MnP-type cobalt arsenide, double counting: fixed, bands: pbesol, kelvin: 600
functional: PBEsol+DMFT at 600 K with a fixed double counting, paramagnetic
E_g (DMFT, paramagnetic): 0.0 eV
DMFT mass enhancement: 1.40
linear specific-heat coefficient γ (DMFT, per f.u.): 5.6 mJ/(mol K²)
maximum single-axis long-lived local moment of the paramagnetic phase from DMFT: 0.20 μB
maximum DMFT instantaneous local moment √⟨m_z²⟩: 1.38 μB
observed: CoAs (Pnma): band gap = 0 eV (a metal, no gap), Sommerfeld coefficient = 6.84 mJ/(mol K²) (from 4.5 to 7 K, from the heat capacity, on a single crystal)

RhPTe (#61)
functional: r²SCAN
molar heat capacity at constant volume at 50 K: 13.2 J/(mol K)
molar heat capacity at constant volume at 100 K: 36.9 J/(mol K)
molar heat capacity at constant volume at 200 K: 59.7 J/(mol K)
molar heat capacity at constant volume at 298 K: 67.2 J/(mol K)
molar heat capacity at constant volume at 600 K: 72.9 J/(mol K)
molar heat capacity at constant volume at 1000 K: 74.1 J/(mol K)

Ca₃Pd₂P₄ (#12)
functional: r²SCAN
energy above the hull (EAH): 10 meV atom⁻¹
cohesive energy of the solid: 4.20 eV atom⁻¹
total DOS at the Fermi energy: 0.34 per eV per atom
unrenormalized Sommerfeld coefficient γ_0: 7.29 mJ/(mol K²)
mass density: 4.36 g/cm3

Ta₃Ru₅ (#55)
functional: r²SCAN
energy above the hull (EAH): 0.0 meV atom⁻¹
cohesive energy of the solid: 7.32 eV atom⁻¹
total DOS at the Fermi energy: 0.34 per eV per atom
unrenormalized Sommerfeld coefficient γ_0: 6.40 mJ/(mol K²)
mass density: 14.29 g/cm3
SOC-corrected formation energy: -0.408 eV atom⁻¹

Ca2MgIr2In3 (Cm)
functional: r²SCAN
energy above the hull (EAH): 17 meV atom⁻¹
cohesive energy of the solid: 3.93 eV atom⁻¹
total DOS at the Fermi energy: 0.46 per eV per atom
unrenormalized Sommerfeld coefficient γ_0: 8.72 mJ/(mol K²)
mass density: 7.76 g/cm3
SOC-corrected formation energy: -0.507 eV atom⁻¹

CuInSiSe₄ (#82)
functional: r2SCAN+rVV10
molar heat capacity at constant volume at 50 K: 61.6 J/(mol K)
molar heat capacity at constant volume at 100 K: 111.3 J/(mol K)
molar heat capacity at constant volume at 200 K: 149.1 J/(mol K)
molar heat capacity at constant volume at 298 K: 161.7 J/(mol K)
molar heat capacity at constant volume at 600 K: 170.8 J/(mol K)
molar heat capacity at constant volume at 1000 K: 173.6 J/(mol K)

Ta₂Ru₄CuGe (#123), element: Ge
functional: r2SCAN, harmonic
upper edge divided by lower edge of the lowest-frequency gap in the r2SCAN phonon spectrum (set to 1 without a gap): 1
DFT-r2SCAN zero point energy: 31.9 meV atom⁻¹
r2SCAN vibrational entropy at 298 K: 254.4 J/(mol K)
average vibrational frequency of Ge (r2SCAN): 181 cm^-1
mean force constant of Ge (r2SCAN): 147 N/m
square root of the one-axis MSD of germanium atoms at 0 K calculated with the r²SCAN functional: 0.0373 angstrom

Co₄PtNi₃ (#12), (100) biaxial strain, ε = -1.5%
functional: PBEsol+DMFT
Sommerfeld coefficient: 124.08 mJ/(mol K²)

Ta₂NbW₃(010) slab (#65), 6.8 Å slab
functional: PBEsol+DMFT
Sommerfeld coefficient: 13.140 mJ/(mol K²)

thorite (thorium silicate) (ThSiO4)
functional: PBEsol
direction-averaged CLTE at room temperature: 2.415 ppm/K
thermodynamic Grüneisen parameter γ_th at room temperature: 0.572
constant-pressure heat capacity (Cp) at room temperature: 106.32 J/(mol K)
entropy at 298.15 K: 106.80 J/(mol K)
observed: linear thermal expansion coefficient = 2.5 10⁻⁶/K (zircon structure, 298 to 773 K)

LaCuAu₂ (#15)
functional: r²SCAN
energy above the hull (EAH): 65 meV atom⁻¹
cohesive energy of the solid: 4.27 eV atom⁻¹
total DOS at the Fermi energy: 0.57 per eV per atom
unrenormalized Sommerfeld coefficient γ_0: 5.40 mJ/(mol K²)
mass density: 11.9 g/cm3
SOC-corrected formation energy: -0.608 eV atom⁻¹

vanadium pentasulfide (V2S5) (#11)
functional: PBEsol+DMFT
Sommerfeld coefficient: 1.344 mJ/(mol K²)